DFT results

crystal  space group  case  theory  remark  result  observed
M′-type O₄SmTa  -  300 K  DFT-r2SCAN  -  cubic anharmonic force as a percentage of the harmonic force at classical thermal displacements 14; percent of heat-carrying phonon scattering due to four-phonon processes 4; Wigner coherence term as a percentage of total κ_L 4  -
CuInPt₂  Fm3̄m, cubic  -  BEEF-vdW  -  V/N 16.3 Å3/atom  -
bixbyite In2O3  Ia-3  Mo on In's site next to a vacancy of In  DFT-HSE06  -  complex binding energy (E_F = E_v + E_g/2, positive = bound) 1.51 eV; complex binding energy (n-type limit, E_F = E_c, positive = bound) 2.58 eV; complex binding energy (neutral defects, positive = bound) 4.13 eV  -
CuTaVS4  Imma  -  DFT-r2SCAN  -  electric field gradient (EFG) V_zz at copper nuclei -1.54 ×10²¹ V/m²; EFG asymmetry parameter η at the Cu site 0.86; unsigned quadrupole coupling constant (QCC) of Cu 8.20 MHz; highest nuclear quadrupole resonance frequency of copper 4.57 MHz; electric field gradient (EFG) V_zz at tantalum nuclei 11.8 ×10²¹ V/m²; EFG asymmetry parameter η at the Ta site 0.25  -
MgCdZnSe3  P63mc  at 6 GPa  PET-OMat-S (machine-learned potential)  -  V/N 24.2 Å3/atom  -
Cd₃O₂  Cc, monoclinic  -  DFT-r2SCAN  -  density-of-states mass of conduction electrons 1.3 mₑ; effective density of states in the conduction band at 300 K 3.7e+19 cm⁻³; energy separation to the next conduction band 0.84 eV; effective mass of a hole (m*_h) 0.55 mₑ; m*_DOS,h 1.2 mₑ; effective DOS N_v (T = 300 K) 3.4e+19 cm⁻³  -
CeTeH  P63/mmc  -  DFT-PBEsol  -  V/N 20.4 Å3/atom  -
Cd₂SSn₂Te₃  P4/mmm, tetragonal  -  WC  -  formation energy from the elements -0.32 eV atom⁻¹  -
Br₂La₂Sn  R3̄m, rhombohedral  -  RPA@r2SCAN  -  formation energy from the elements -1.60 eV atom⁻¹  -
Al₄LaPt  Cmcm, orthorhombic  -  DFT-r2SCAN  -  net magnetic moment μ 0.00 μB/atom  -
PdPt₃Si₄  P1̄, triclinic  -4.5% axial strain along [100] at fixed cross-section  vdW-DF3-opt1  -  DOS within ~0.4 eV of E_F 0.246 states/eV per atom  -
InS₃Sb  C2/m, monoclinic  -  r2SCAN+rVV10  -  band-gap shift per unit pressure -49.7 meV/GPa; calculated derivative of the band gap with respect to ln V 1.54 eV; calculated logarithmic volume derivative of the minimum direct bandgap 0.33 eV; bulk modulus 31.1 GPa  -
Ca₃Cu₂P₄Zn₂  P3̄m1, trigonal  -  DFT-r2SCAN  -  electric field gradient (EFG) V_zz at copper nuclei 11.5 ×10²¹ V/m²; EFG asymmetry parameter η at the Cu site 0.00; unsigned quadrupole coupling constant (QCC) of Cu 60.9 MHz; highest nuclear quadrupole resonance frequency of copper 30.5 MHz; electric field gradient (EFG) V_zz at zinc nuclei 1.68 ×10²¹ V/m²; EFG asymmetry parameter η at the Zn site 0.00  -
ScZrTi  P-6m2  -  DFT-r2SCAN  -  worst-axis ρ_0λ 18.5 ×10⁻¹⁶ Ω m²; charge-current spin polarization P_j -44 %  -
GeInLiO₄  Pnma, orthorhombic  -  DFT-r2SCAN  -  high-frequency edge of the phonon DOS 854 cm⁻¹; highest Γ-point LO phonon wavenumber 854 cm⁻¹; phonon band centre 371 cm⁻¹; Debye temperature from the first moment of the phonon density of states 711 K; max. phononic bandgap width 66 cm⁻¹; vibrational energy at 0 K 68.9 meV per atom  -
natrotantite (Na₂O₁₁Ta₄)  -  based on the r2SCAN crystal structure  r2SCAN with independent particles and HSE06's gap, where absorption reaches 1 per μm  by direct transitions alone, 0.14 eV above the indirect gap  calculated optical band gap 5.19 eV  band gap = 4.3 eV (powder)
Ag₄Sc₃Si₄  Immm, orthorhombic  -  DFT-r2SCAN  -  interband part of Im ε(ω) at a photon energy of 0.5 eV 45; interband part of Im ε(ω) at a photon energy of 0.75 eV 28; interband part of Im ε(ω) at a photon energy of 1 eV 29; interband part of Im ε(ω) at a photon energy of 1.25 eV 28; interband part of Im ε(ω) at a photon energy of 1.5 eV 21; interband part of Im ε(ω) at a photon energy of 2 eV 17  -
MnPd₄Sb  C2/m, monoclinic  -  DFT-r2SCAN  -  worst-axis ρ_0λ 15.7 ×10⁻¹⁶ Ω m²; charge-current spin polarization P_j 18 %  -
In2TeS5  P1  -  DFT-r2SCAN  -  bulk modulus B 18 GPa  -
Mo2Be  I4/mcm  (211) surface  DFT-r2SCAN  -  work function φ 4.57 eV  -
CoN₂OSr₃  P4/mmm, tetragonal  -  DFT-r2SCAN  -  rigidity modulus 47.1 GPa; modulus of elasticity 118 GPa; Poisson ratio (ν) 0.25; ρ_calc 4.78 g/cc; bulk modulus 79.2 GPa; Ranganathan–Ostoja-Starzewski anisotropy index 0.25  -
Mo₃Ta  Immm, orthorhombic  -  DFT-r2SCAN  without LO-TO splitting  maximum zone-center phonon frequency (no LO-TO splitting) 260 cm⁻¹  -
FeLa₈Ni₂  C2/m, monoclinic  -  DFT-r2SCAN  -  elastic tensor component C44 7.0 GPa; elastic tensor component C55 10.6 GPa; elastic tensor component C66 9.9 GPa; elastic tensor component C15 -5.1 GPa; elastic tensor component C25 -0.9 GPa; elastic tensor component C35 3.4 GPa  -
(100)-oriented Pd₂Ta surface  Immm, orthorhombic  slab thickness = 7.1 Å  DFT-r2SCAN  -  nearest-neighbor distance averaged over all atoms 2.664 Å; film thickness t from the outermost nuclear positions 5.705 Å; minimum nearest-neighbour distance 2.624 Å  -
MnO₆TeY  C2/c, monoclinic  -  r2SCAN+U  -  F_vib(50 K) 71 meV per atom; F_vib(100 K) 70 meV per atom; F_vib(200 K) 62 meV per atom; F_vib(298 K) 47 meV per atom; F_vib(600 K) -34 meV per atom; F_vib(1000 K) -196 meV per atom  -
Ga₂MgRh₂Zn  P3̄m1, trigonal  -  DFT-PBEsol  -  lowest ω_opt(Γ) (< 0 if imaginary) 79.90 cm⁻¹; ab-plane electron-phonon resistivity at 300 K 17.89 micro-ohm cm; c-axis resistivity due to electron-phonon scattering at 300 K 28.09 micro-ohm cm; electron-phonon coupling constant λ 0.603; 300 K electron mean free path 5.249 nm  -
AgGaP₂S₆  C2, monoclinic  -  r2SCAN and r2SCAN+rVV10  signs depend on the cell's orientation  optical-phonon contribution to the Pockels tensor element r22 0.11 pm/V; optical-phonon contribution to the Pockels tensor element r61 -0.11 pm/V; optical-phonon contribution to the Pockels tensor element r12 -0.06 pm/V; optical-phonon contribution to the Pockels tensor element r32 0.44 pm/V; optical-phonon contribution to the Pockels tensor element r41 0.21 pm/V; optical-phonon contribution to the Pockels tensor element r52 -0.17 pm/V  -
LiAgP2  C2/m  -  sX-LDA  -  calculated smallest valence-to-conduction band gap at the same k-point 1.684 eV  -
amorphous Al–Si–O–N (22.8 at.% Al, 15.2 at.% Si, 57.1 at.% O and 5 at.% N)  -  -  r2SCAN+rVV10  a learned potential made the glass  isochoric specific heat capacity from harmonic phonons at 500 K 0.995 kJ/(kg K); isochoric specific heat capacity from harmonic phonons at 600 K 1.05 kJ/(kg K)  -
Ga2Se2S  Cc  at 300 K  DFT-r2SCAN  -  frequency at 50% cumulative lattice thermal conductivity 31 cm⁻¹; frequency at 90% cumulative lattice thermal conductivity 90 cm⁻¹  -
Fe₅Sn  P3̄m1, trigonal  -  DFT-r2SCAN  -  lattice parameter along the a axis 4.176 Å; lattice constant c 5.234 Å; ρ_calc 8.360 g/cc; nearest-neighbor distance averaged over all atoms 2.486 Å; minimum nearest-neighbour distance 2.432 Å  -
CaCuZn  C2/m, monoclinic  -  DFT-r2SCAN  -  interband part of Im ε(ω) at a photon energy of 3 eV 6.2; interband part of Im ε(ω) at a photon energy of 5 eV 3.4  -